Calculated properties

Calculations on orthorhombic FeCo₂B in Pnma with r2SCAN yield a nearest neighbours (Co–B) of 2.03 Å and a nearest neighbours (Fe–B) of 2.14 Å.
Calculations on Rb2ZrCl2I4 in C2/m (+1% biaxial strain in the (001) plane) with r2SCAN yield an energy relative to the unstrained cell of 0.676 meV/atom and a mean in-plane stress, positive in tension of 0.270 GPa.
Calculations on monoclinic Ni₈Pt₂Zn in C2/m with r2SCAN yield a resistivity times mean free path along worst axis of 12.2 ×10⁻¹⁶ Ω m² and a spin polarisation of current of 62 %.
Calculations on the (102) face of tetragonal Ga₄SnSb₂Se in I4̄ with r2SCAN yield a surface energy of 0.52 J/m².
With HSE06, we obtain for sulfur-site nitrogen in triclinic Ge₈Se₇S in P1̄ (remark: further charges may be stable) an emission width at 300 K (electron capture at charge 0) of 0.32 eV.
Calculations on Rb2Pb2AsP in P3m1 with r2SCAN+rVV10 yield a field gradient Vzz (As) of -7.13 ×10²¹ V/m², a field gradient's asymmetry (As) of 0.00, a quadrupole coupling size (As) of 53.6 MHz, a highest NQR line (As) of 26.8 MHz, a field gradient Vzz (P) of -4.37 ×10²¹ V/m² and a field gradient's asymmetry (P) of 0.00.
Calculations on triclinic Ba₂CoF₆ in P1̄ with r2SCAN+U yield a bulk modulus of 70 GPa.
With HSE06, we obtain for a vacant oxygen site in delafossite CuGaO₂ in R3̄m (remark: further charges may be stable) a transition level above valence band (+2/+1) of 0.22 eV, a transition level below conduction band (+2/+1) of 2.23 eV, a transition level above valence band (+1/0) of 0.64 eV and a transition level below conduction band (+1/0) of 1.81 eV.
Calculations on a neutral vacant molybdenum site in α-MoSi₂ (Mo-rich) with r2SCAN yield a unrelaxed formation energy of 4.10 eV and a change of net moment of 0.0 μB.
Calculations on tetragonal Ta₂Pt₉Cu in P4/mmm with r2SCAN yield an elastic constant (C11) of 361 GPa, an elastic constant (C12) of 211 GPa, an elastic constant (C13) of 215 GPa, an elastic constant (C33) of 346 GPa, an elastic constant (C44) of 130 GPa and an elastic constant (C66) of 118 GPa.
With r2SCAN+rVV10, we obtain for trigonal SiO₂ (011̄1) grown on SrTe (100) a shortest distance across of 2.37 Å.
With r2SCAN+U, we obtain for TlFe(SO4)2 in R-3 an electron density of states mass of 15 m_e, an effective density of conduction states at 300 K of 1.5e+21 per cm³, a distance to the next conduction band of its spin of 0.00 eV, a hole mass of 6.3 m_e, a hole density of states mass of 14 m_e and an effective density of valence states at 300 K of 1.3e+21 per cm³.
Calculations on orthorhombic SrCu₆Al in Immm with r2SCAN yield a mean Bader charge (Sr) of 1.42 e, a mean Bader charge (Cu) of -0.48 e and a mean Bader charge (Al) of 1.46 e.
With r2SCAN+U, we obtain for orthorhombic LaMn₂AmO₆ in Pmc2₁ a quadrupole coupling size (Mn) of 5.97 MHz and a highest NQR line (Mn) of 1.76 MHz.
Calculations on rhombohedral Sr₃Pd₇B₂ in R3̄m with r2SCAN yield a bulk modulus of 99 GPa.
Calculations on monoclinic Rb₂NbF₇ in C2/c with r2SCAN yield an energy above hull of 25 meV/atom, a cohesive energy of 4.76 eV/atom and a density of 3.85 g/cm³.
With r2SCAN, we obtain for a complex of silicon-site arsenic and carbon-site boron in 4H-SiC in P6₃mc a transition level above valence band (+1/0) of -0.11 eV.
In the lab, Fe (Fm-3m) shows a volume of 11.58 Å³/atom (diffraction). With PBEsol, we obtain for cubic Fe in Fm3̄m a volume of 9.9 Å³ per atom.
With r2SCAN, we obtain for monoclinic Pd₃Cu₂Au₄ in C2/m a mean Bader charge (Pd) of -0.02 e, a mean Bader charge (Cu) of 0.36 e and a mean Bader charge (Au) of -0.17 e.
With r2SCAN, we obtain for ullmannite-type IrSbS (at 600 K) a median free path (heat carriers) of 64 nm, a median speed (heat carriers) of 2.7 km/s and a median lifetime (heat carriers) of 22 ps.
With r2SCAN+rVV10, we obtain for CsMnInTe3 in C2/c a net moment of 0.00 μB per atom.
Calculations on monoclinic InAl₂As₂Sb in Pm (on the lattice of GaAl2As2Sb) with MACE-MPA-0 (machine-learned potential) yield a lowest optical phonon at the zone centre (negative if imaginary) of 32.75 cm⁻¹.
With r2SCAN shifted to the HSE06 gap, we obtain for trigonal PbYAgF₆ in P3̄1c a refractive index at long wavelengths of 1.58, an electronic permittivity of 2.50, a refractive index at 589 nm of 1.60, a birefringence at long wavelengths of 0.017, a birefringence at 589 nm of 0.017 and a Abbe number of 50.
Calculations on amorphous Al51Si20Y15La14 oxide with r2SCAN+rVV10 (remark: a learned potential made the glass) yield an electronic dielectric constant of 3.05 and a static dielectric constant of 11.2.